Calculated properties

| formula | symmetry | system | theory | remark | result | observed |
|---|---|---|---|---|---|---|
| Am2Ta2O7 | Fd-3m | - | r2SCAN meta-GGA | - | absorption cross section per unit volume of a small sphere in water from 400 to 700 nm 8.8 μm²/μm³; absorption cross section per unit volume of a small sphere in water from 700 to 1350 nm 15 μm²/μm³ | - |
| rhombohedral LiRuO3 | R-3m | - | r2SCAN meta-GGA | - | atomic volume 12 Å^3/atom | - |
| inverse perovskite Nd3PbN | - | - | r²SCAN+rVV10 | - | D(EF) with spin-orbit interaction 0.56 per eV per atom | - |
| melt-quenched amorphous SiO2 | - | La_{Si} | HSE06 hybrid DFT | this method missed its lab check; a learned potential made the glass; HSE06 spreads holes too much in silica | spread (1σ) across sites of the vertical defect level above Ev for charge 0 to -1 0.41 eV; spread (1σ) across sites of the vertical defect level above Ev for charge -1 to 0 0.10 eV | - |
| amorphous Si3N4 | - | C on Si's site, mean over sites | HSE06 hybrid DFT | this method failed its lab check in oxides; a learned potential made the glass | ε(0/-1) − Ev 3.00 eV; Ec − ε(0/-1) 1.21 eV; ε(-1/-2) − Ev 2.40 eV; Ec − ε(-1/-2) 1.81 eV; ε(0/-2) − Ev 2.70 eV; Ec − ε(0/-2) 1.51 eV | - |
| triclinic Ba3SrN4Br2 | P1 | lattice parameters set to Ba3SrN4I2 values | PET-OMat-S (machine-learned potential) | - | softest optical mode frequency at q = 0 (negative if unstable) 43.58 1/cm | - |
| Ba8PtN2 | C2/c | - | r²SCAN+rVV10 | - | calculated SOC-corrected band gap 0.00 eV | - |
| monoclinic Mn3Cr3O8 | C2/m | T/K = 600 | r²SCAN+U | - | phonon thermal conductivity (κph) 10 W/m·K; lattice thermal conductivity κ_pure of isotopically pure material 10 W/m·K; κL at 100 nm grain size 6.7 W/m·K; thermal diffusivity α (lattice only) 2.8 mm²/s; volumetric specific heat at constant volume 3.52 MJ/(m³ K); heat-capacity-weighted anharmonic phonon linewidth as a percentage of frequency 1.9 | - |
| NaPtPaSe3 | Cmcm | - | r2SCAN meta-GGA | - | CBM effective mass 12.00 m_0 | - |
| monoclinic C4H5F2NO2 | P2_1/c | pressurized to 3 GPa | r²SCAN+D3(BJ) | - | atomic volume 8 Å^3/atom | C4H5F2NO2 (P21/c) at ambient pressure: volume = 9.49 Å³/atom (293 K, diffraction) |
| YTa2N4 | Cmcm | neutral N vacancy | DFT (PBEsol) | - | vacancy formation energy of the most electronegative element 2.98 eV; total magnetic moment change ΔM upon vacancy formation 0.00 Bohr magnetons | - |
| wurtzite ZnTe | P63mc | +1.2% biaxial strain in the (10-10) plane | DFT (PBEsol) | doubtful | ε(0) 11 | unstrained ZnTe (zincblende, F-43m): static permittivity = 10.1 (single crystal) |
| monoclinic Te8S | C2 | - | HSE06 hybrid DFT | - | calculated smallest direct band-gap energy Eg,dir 0.66 eV | - |
| orthorhombic CsOH (caesium hydroxide) | Pnma | Li_{i}, at the chemical potential limit most favorable to the defect | r²SCAN with HSE06 band edges | - | defect formation enthalpy with the Fermi energy at midgap 0.38 eV | - |
| trigonal CaLaCu2Si2 | P-3m1 | - | r2SCAN meta-GGA | - | G-modulus 45.4 GPa; Young's modulus (Y) 113 GPa; negative ratio of transverse to axial strain 0.25; D_calc 4.84 g/cc; bulk modulus (K) 72.4 GPa; universal anisotropic index 0.26 | - |
| orthorhombic Sc2AgGa3 | Pmm2 | pressurized to 4 GPa | r2SCAN meta-GGA | - | softest optical mode frequency at q = 0 (negative if unstable) 84.49 1/cm | - |